First-principles data

## YbSn3 (space group Pm-3m)
r2SCAN meta-GGA results
avg. Bader charge (Yb): 1.32 e
avg. Bader charge (Sn): -0.44 e

## Pt3V2S3Se7 (space group P3m1, trigonal)
rev-vdW-DF2 results
formation enthalpy: -0.52 eV per atom

## CrAgOF4 (space group P-1, triclinic), calculated at 300 K
r2SCAN+U results
frequency ω at which the normalized cumulative κL reaches 50%: 62 1/cm
frequency ω at which the normalized cumulative κL reaches 90%: 288 1/cm

## orthorhombic MnBiO3
r2SCAN+rVV10 results
theoretical VBM–CBM gap: 0.00 eV
experimental value: MnBiO3 (monoclinic distorted perovskite, C2/c): band gap 0.9 eV (powder, soft X-ray emission and absorption)

## Ga2CO (space group P-4m2)
PET-OMat-S (machine-learned potential) results
GH: 83.12 GPa
E_VRH: 206.1 GPa
elastic constant C11: 299.3 GPa
elastic constant C12: 40.41 GPa
elastic constant C13: 96.35 GPa
elastic constant C33: 153.2 GPa

## Au3Yb5 (space group I4/mcm, tetragonal)
r2SCAN meta-GGA results
N(EF): 0.88 per eV per atom

## Zn3BeTe4 (space group P-4m2, tetragonal), +2.4% biaxial strain parallel to (100), zero out-of-plane strain
DFT (PBEsol) results
static εr: 11.3

## monoclinic HfO2 (space group P21/c), N on O's site next to a vacancy of O
PBE0 results
remark: N_O–v_O(+6) may not be converged; the host may rearrange around N_O–v_O(+5)
(+6/+5) CTL above the VBM: 1.37 eV

## Ti2WAl5 (space group Pmm2)
DFT (PBEsol) results
lowest optical phonon frequency at Γ (imaginary shown as negative): 145.2 1/cm
e-ph coupling constant: 0.446
mean free path of electrons at 300 K: 4.837 nm

## β-BiCsS2 (space group P21/c, monoclinic)
r2SCAN+rVV10 results
compression modulus: 22 GPa

## Ba2Mg3Ga2 (space group C2/m)
r2SCAN meta-GGA results
magnetic moment per atom: 0.06 μB/atom

## BaCo2P2O8 (space group P21/c, monoclinic)
r2SCAN+U results
density-of-states mass of conduction electrons: 22 m_0
effective density of states for electrons at T = 300 K: 2.6e+21 cm^-3
energy of the next same-spin conduction band above the lowest conduction band: 0.00 eV
effective mass of holes: 9.2 m_0
hole DOS effective mass: 8.4 m_0
hole effective density of states (Nv) at 300 K: 6.1e+20 cm^-3